{"formula": "RuZrN2 (11-20) surface", "sg": "R-3m, rhombohedral", "case": "8.3 Å thin film", "xc": "CHGNet 0.3.0 (machine-learned potential)", "surface energy σ [J m-2]": 0.40}
{"formula": "HfSiC2", "sg": "P3m1", "xc": "optB88-vdW", "ΔHf [eV atom⁻¹]": -0.19}
{"formula": "TlCd4P3", "sg": "P4/mmm, tetragonal", "xc": "r²SCAN", "ΔHf [eV atom⁻¹]": -0.04}
{"formula": "NiMgO2", "sg": "R-3m, rhombohedral", "case": "under biaxial strain of +2.4% in the (0001) plane", "xc": "GGA-PBEsol", "maximum spin magnetic moment on a single atom [μ_B]": 1.508, "energy difference ΔE with respect to the unstrained lattice [meV/atom]": 10.66, "average in-plane stress (tensile positive) [GPa]": 7.892}
{"formula": "alpha-zirconium", "sg": "P6_3/mmc, hexagonal", "experimental value": "volume 23.28 Å³/atom (diffraction)", "xc": "EAM (force field)", "V/N [A^3/atom]": 23.2}
{"formula": "ordered Sn0.25Si0.75", "sg": "P3m1, trigonal", "case": "in the unit cell of GeSi3", "xc": "revPBE", "density of states N(E) averaged over approximately EF ± 0.2 eV [states/eV per atom]": 0.112}
{"formula": "Cu3Pt", "sg": "Pm-3m, cubic", "case": "P = 9 GPa", "xc": "MEAM (force field)", "V/N [A^3/atom]": 12.1}
{"formula": "t-hafnium oxide", "case": "under biaxial strain of -0.8% in the (001) plane", "experimental value": "HfO2 (phase not stated): band gap 6.0 eV (gate oxide)", "xc": "PBE0@PBE", "calculated band gap [eV]": 7.19}
{"formula": "UCdPb2O6", "sg": "P2_1/c, monoclinic", "xc": "r²SCAN", "calculated Eg (direct) [eV]": 1.91}
{"formula": "Sn2FeFrO6", "sg": "P-31m, trigonal", "xc": "r2SCAN+U", "mass per unit volume [g/cm³]": 5.42, "E_hull (compound itself excluded from the hull) [meV/atom]": 33}
{"formula": "NbRb2O3F", "sg": "Cm, monoclinic", "xc": "r²SCAN", "net magnetization [Bohr magnetons per atom]": 0.00}
{"formula": "barium zincate (BaZnO2)", "sg": "I-42d, tetragonal", "case": "treated as non-magnetic", "xc": "r2SCAN+U", "mass per unit volume [g/cm³]": 6.19}
{"formula": "Na4SbH", "sg": "Cmc21", "xc": "r2SCAN with independent particles and r2SCAN's gap, where absorption reaches 1 per μm", "remark": "by direct transitions alone, 0.33 eV above the indirect gap", "optical absorption edge taken at α = 1 μm⁻¹ [eV]": 1.88}
{"formula": "Sr3Fe2ScO8", "sg": "P4/mmm", "xc": "r²SCAN", "net magnetization [Bohr magnetons per atom]": 0.00}
{"formula": "GaIn2P3", "sg": "I-4m2, tetragonal", "xc": "PBE+D3", "ΔHf [eV atom⁻¹]": -0.31}
{"formula": "VNb3", "sg": "Fm-3m, cubic", "xc": "GGA-PBEsol", "bulk modulus [GPa]": 182}
{"formula": "zinc-blende ZnO", "experimental value": "ZnO (P63mc): volume 11.90 Å³/atom (298 K, diffraction)", "xc": "PET-OMAD-S (machine-learned potential)", "V/N [A^3/atom]": 11.8}
{"formula": "GaInScN3", "sg": "P3m1, trigonal", "case": "under biaxial strain of +0.75% in the (0001) plane", "xc": "BLYP", "V/N [A^3/atom]": 12.2}
{"formula": "L10 IrTi", "xc": "GGA-PBE", "ΔHf [eV atom⁻¹]": -0.85}
{"formula": "NaMnAs", "sg": "P4/nmm", "case": "+2.4% biaxial strain in the (110) plane, other dimensions held", "experimental value": "unstrained NaMnAs (tetragonal Cu2Sb-type, P4/nmm): ordered moment 4 μB (powder, for Mn, neutron diffraction)", "xc": "LDA", "maximum spin magnetic moment on a single atom [μ_B]": 3.753, "energy difference ΔE with respect to the unstrained lattice [meV/atom]": 6.700, "average in-plane stress (tensile positive) [GPa]": 2.300}
{"formula": "Cu2Mg2Ca3As4", "sg": "P-3m1, trigonal", "case": "temperature: 300", "xc": "Boltzmann equation in PET-MAD, on a structure that the potential relaxed and DFT didn't", "proportion of lattice thermal conductivity due to interband phonon tunnelling at room temperature (Boltzmann transport, machine-learned interatomic potential) [%]": 4, "relative weight of the four-phonon channel in the scattering of phonons that carry heat, from MLIP-based Boltzmann transport at room temperature [%]": 7, "phonon mean free path at 50% cumulative lattice thermal conductivity at room temperature (BTE, machine-learning potential) [nm]": 19.5}
{"formula": "Ni12BaB6", "sg": "R-3m, rhombohedral", "xc": "PBEsol+DMFT at 600 K with a fixed double counting", "smaller of the magnetic-ion shares of the valence and conduction band edge states in DMFT, taken as 0 when no gap exists or a wide band sets it [%]": 0.0}
{"formula": "niobium gallium carbide MAX phase", "sg": "P6_3/mmc, hexagonal", "experimental value": "density 7.73 g/cm³ (theoretical density from lattice parameters), a = 3.13, c = 13.56 Å (powder)", "xc": "GGA-PBEsol", "mass per unit volume [g/cm³]": 7.836, "average distance from each atom to its closest neighbor [Å]": 2.329, "lattice parameter a [Å]": 3.118, "length of lattice vector c [Å]": 13.47, "average Ga-site bond length (12 nearest neighbors) [Å]": 2.963}
{"formula": "rock-salt barium selenide", "case": "under biaxial strain of -0.75% in the (001) plane", "experimental value": "unstrained BaSe (Fm-3m): band gap 3.6 eV", "xc": "GGA-PBE", "calculated band gap [eV]": 1.94}
{"formula": "InYGe2O7", "sg": "C2, monoclinic", "xc": "HSE06", "V/N [A^3/atom]": 13.4}
{"formula": "Ge in Si(001) (strain +1.2%, Δμ_Sb = −0.6 eV)", "xc": "VASP (PBE)", "surface free energy γs [J m-2]": 0.905, "distance to the nearest boundary in the phase diagram [eV]": 0.30, "energy change on segregation [eV]": -0.101}
{"formula": "Mo2AsP", "sg": "P-6m2", "xc": "GGA-PBEsol", "elastic-constant Debye temperature TD [K]": 529.8}
{"formula": "Cu3PtNiIr", "sg": "P3m1, trigonal", "case": "superlattice with a 2 + 2 repeat", "xc": "GGA-PBE", "remark": "doubtful", "density of states N(E) averaged over approximately EF ± 0.4 eV [states/eV per atom]": 0.916, "maximum spin magnetic moment on a single atom [μ_B]": 0.635}
{"formula": "MgEu2F6", "sg": "P-3m1, trigonal", "xc": "r²SCAN", "mass per unit volume [g/cm³]": 6.49, "E_hull (compound itself excluded from the hull) [meV/atom]": 55, "cohesive energy of the solid [eV atom⁻¹]": 5.21}
{"formula": "ZrPI", "sg": "Pmmn", "xc": "HSE06", "calculated Eg (direct) [eV]": 0.58}
{"formula": "Mg2Ni3AlO8", "sg": "R3m", "xc": "r²SCAN", "mass per unit volume [g/cm³]": 4.66, "cohesive energy of the solid [eV atom⁻¹]": 5.11}
{"formula": "SrCe4O9", "sg": "I-4", "xc": "r²SCAN", "net magnetization [Bohr magnetons per atom]": 0.00}